Simulation summary

At the SG4 level, Y4N2STe2 in C2/m (+1.6% uniaxial strain along [001], other dimensions held) shows a calculated energy band gap of 0.70 eV.

According to r2SCAN, LiBa3RuO6 in #167 has a calculated energy band gap of 1.64 eV.

At the r2SCAN0 level, C18H12P4 in #2 (under 3 GPa pressure) (remark: doubtful) shows a calculated energy band gap of 1.42 eV.

At the HSE06 level, FeBO3 (iron borate) in #62 shows a calculated energy band gap of 3.56 eV.

According to HSE06, Ca7InN4 in #55 has a calculated energy band gap of 0.00 eV.

At the CAM-B3LYP level, ordered K0.25Cs0.75I in #65 shows a calculated energy band gap of 7.56 eV.

At the r2SCAN level, L21 TiCo2Al (ε = +3% along [001], all other strain components zero) shows a calculated energy band gap of 0.00 eV.

At the mBJ level, KBe2F5 in C2 (+0.5% uniaxial strain along [001]) shows a calculated energy band gap of 12.38 eV.

At the PBEsol level, Bi2Te3O10 in C2/c (-2.25% biaxial strain in the (001) plane, other dimensions held) shows a calculated energy band gap of 2.16 eV.

At the r2SCAN level, MoCr2Ga in Ama2 shows a calculated energy band gap of 0.00 eV.

At the PBEsol level, TlSe-type In0.5Ga0.5Se (+3.6% biaxial strain parallel to (001)) shows a calculated energy band gap of 0.00 eV.

According to HSE06, Y2SnS in #160 has a calculated energy band gap of 0.00 eV.

At the rSCAN level, an isolated sheet of Sn2PtS6 shows a calculated energy band gap of 1.75 eV.

At the r2SCAN level, the BaPtTeO6 (11-20) surface in #149 (5.3-Å-thick slab) (remark: doubtful: the gap is so narrow that the bands may be crossed or inverted) shows a calculated energy band gap of 0.14 eV.

At the rVV10 level, 2H-tantalum disulfide shows a calculated energy band gap of 0.00 eV.

At the HSE06 level, Li3MoO5 in #166 shows a calculated energy band gap of 3.53 eV.

According to HSE06, C18H14ClN3O3 in P-1 has a calculated energy band gap of 4.18 eV.

At the LDA level, VF2Cl2 in #13 (under 6 GPa pressure) shows a calculated energy band gap of 0.00 eV.

According to r2SCAN, MgInAs in #11 has a calculated energy band gap of 0.00 eV.

According to HSE06, KLaPo2 in R-3m has a calculated energy band gap of 1.90 eV.

According to HSE06, Rb2HgF4 in I4/mmm has a calculated energy band gap of 3.62 eV.

At the HSE06 level, AgInTeSe in #24 shows a calculated energy band gap of 0.94 eV.

At the HSE06 level, ordered Sn0.5Ge0.5As in #46 shows a calculated energy band gap of 0.00 eV.

At the r2SCAN level, ordered In1.5Al0.5O3 in #206 shows a calculated energy band gap of 2.14 eV.

Experimentally, NbAs2 (C2/m) has a band gap of 0 eV (a metal, no gap). At the LDA level, NbAs2 (niobium diarsenide) in #12 shows a calculated energy band gap of 0.00 eV.

At the SG4 level, NiPtGe4 in #10 (SL with (m, n) = (1, 1)) shows a calculated energy band gap of 0.00 eV.

According to AM05, MoCu4 in #166 (keeping the MoPd4 lattice) has a calculated energy band gap of 0.00 eV.

According to r2SCAN, Pd4Ga3Si in R3 has a calculated energy band gap of 0.00 eV.

According to r2SCAN, Cs3NaIrO4 in #15 has a calculated energy band gap of 1.13 eV.

At the DD-r2SCANH level, MgZn5CdTe7 in #8 shows a calculated energy band gap of 2.32 eV.

At the G0W0 with spin-orbit coupling level, YAgS2 in P-3m1 shows a calculated energy band gap of 2.52 eV.

According to HSE06, SrAu2S2 in #141 has a calculated energy band gap of 2.58 eV.